First-principles data

DFT-HSE06 gives B19 TiAu martensite a volume per atom of 17 Å³/atom. When TiAu (Pm-3m) is measured, the volume is 17.23 Å³/atom (diffraction).
DFT-r2SCAN gives Cd₄MgHgSe₄Te₂ in No. 31 ((2+2) SL) an electron effective mass of 0.09 m_0.